Simulation summary

Q: What does r²SCAN+rVV10 give for Fr₂PtO₂ [No. 139]?
A: The volume is 28.4 Å³ per atom.

Task: estimate the r²SCAN result for Fe₂NiB [No. 62].
Answer: volume 9.8 Å³ per atom

Task: estimate the SevenNet-l3i5 (machine-learned potential) result for YSi₂ [No. 191] (uniaxial [0001] strain of -2%).
Answer: volume 19.1 Å³ per atom
As measured, unstrained YSi2 (P6/mmm) has a volume of 17.71 Å³/atom (diffraction).

Q: What does HSE give for Li₃BiO₄ [No. 13]?
A: The volume is 10.2 Å³ per atom.

Q: What does r²SCAN+rVV10 give for Cs₄CuO₂ [No. 12]?
A: The volume is 41.7 Å³ per atom.

Task: estimate the r²SCAN result for CoPtZn₂ [No. 225].
Answer: volume 13.3 Å³ per atom

Q: What does GGA-PBEsol give for H8N2ClF [F-43m] (at 5 GPa)?
A: The volume is 6.7 Å³ per atom.

Q: What does GGA-PBE give for Co₃Zn₂Sn [No. 164]?
A: The volume is 13.0 Å³ per atom.

Task: estimate the r²SCAN result for Ti₆CrRh₅ [No. 65].
Answer: volume 14.5 Å³ per atom

Task: estimate the r²SCAN result for SrCa(SO₄)₂ [No. 164].
Answer: volume 14.8 Å³ per atom

Q: What does r²SCAN give for AuPa(PO₄)₂ [No. 12]?
A: The volume is 18.0 Å³ per atom.

Task: estimate the r²SCAN+rVV10 result for TlCdVO₄ [No. 11].
Answer: volume 16.6 Å³ per atom